With r²SCAN, we obtain for Y substituting for Hf in Co2HfSi2 (space group I4/mmm) (1 in 5) a lattice constant a of 3.731 Å, a lattice constant c of 9.562 Å, a mean distance from the doped site to its 16 nearest neighbours of 2.975 Å and a change in volume per atom of 1.888 %.
Measurements on PtCu3 (Pm-3m) find a = 3.68 Å (cP4). Calculations on cubic PtCu3 (space group No. 221) with r²SCAN yield a lattice constant a of 3.684 Å, a density of 12.81 g/cm³, a mean distance to the nearest neighbour of 2.605 Å, a shortest distance from Cu to its first shell of neighbours of 2.605 Å and a longest distance from Cu to its first shell of neighbours of 2.605 Å.
In the lab, RuS2 (Pa-3) shows a = 5.6 Å (pyrite, 298 K, X-ray diffraction). With HSE06, we obtain for pyrite-type RuS2 a lattice constant a of 5.594 Å.
As measured, CaMgSi2O6 (C2/c) has a = 9.752, b = 8.926, c = 5.248 Å (powder XRD, on the paper's own axes). With r2SCAN+rVV10, we obtain for CaMgSi2O6 diopside a lattice constant a of 9.723 Å, a lattice constant b of 8.865 Å, a lattice constant c of 5.239 Å and a cell angle β of 105.76 degrees.